Calculated properties

| Crystal | Symmetry | System | Method | Remark | Result | measured |
|---|---|---|---|---|---|---|
| CaIn2P2 | R-3m, No. 166 | - | PET-OMAD-S (machine-learned potential) | - | cell volume per atom 24.2 Å³/atom | CaIn2P2 (P63/mmc): volume 24.39 Å³/atom (90 K, diffraction) |
| MnTi(SO4)3 | R3c, No. 161 | - | r2SCAN+U | without LO-TO splitting | ω_max(Γ) 1331 cm^-1 | - |
| BaAl2S4 | I422, No. 97 | - | r2SCAN+rVV10 | - | C11 62.9 GPa; C12 20.3 GPa; C13 20.4 GPa; C33 114 GPa; C44 23.6 GPa; C66 15.0 GPa | - |
| Ba3Zr2S7 | P42/mnm, No. 136 | - | r2SCAN+rVV10 | - | conduction-band density-of-states effective mass 0.91 mₑ; electron effective density of states (Nc) at 300 K 2.2e+19 cm^-3; energy separation to the next conduction band 0.00 eV; effective mass of holes 4.2 mₑ; valence-band density-of-states effective mass 5.5 mₑ; effective density of states in the valence band at 300 K 3.3e+20 cm^-3 | - |
| Na3OsO4(OH)2 | P21/m | - | r2SCAN | - | C44 15.7 GPa; C55 26.0 GPa; C66 18.1 GPa; C15 5.0 GPa; C25 12.3 GPa; C35 4.6 GPa | - |
| ZnAlSbTe | R3m | In on Zn's site | HSE06 | - | (+/-) thermodynamic transition level above the valence band edge 1.65 eV; (+/-) thermodynamic transition level below the conduction band edge 0.40 eV | - |
| C6H7N2NaO6 | P-1 | - | r2SCAN with spin–orbit coupling | - | spin-orbit-induced spin splitting in the valence band 0.00 meV; valence-band spin-splitting coefficient α 0.00 eV Å; conduction-band spin splitting Δ_c 0.00 meV; spin-splitting parameter α of the conduction band 0.00 eV Å | - |
| ordered GaTe0.25Se0.75 | P3m1, No. 156 | - | vdW-DF-cx | - | magnetization M 0.00 μ_B/atom | - |
| ScRhAu2 | P4/mmm, No. 123 | (001) facet, outermost layer a half-occupied layer of Au, subsurface ScRh | r2SCAN | - | perpendicular relaxation of the outermost gold atoms away from the slab's central plane -0.22 Å | - |
| Ag4Co2F9 | C2/c, No. 15 | - | r2SCAN+U | - | electric field gradient V_zz at Co 9.05 ×10²¹ V/m²; η_Q(Co) 0.84; absolute value of eQV_zz/h at the cobalt nucleus 91.9 MHz; highest pure quadrupole resonance frequency of cobalt 18.2 MHz | - |
| V2TiTa2C5 | R3m, No. 160 | - | rMS-RPBEl | - | enthalpy of formation -0.61 eV atom⁻¹ | - |
| ScAgZn2 | Fm-3m, No. 225 | - | SevenNet-l3i5 (machine-learned potential) | - | lowest ω_opt(Γ) (< 0 if imaginary) 111.7 cm^-1 | - |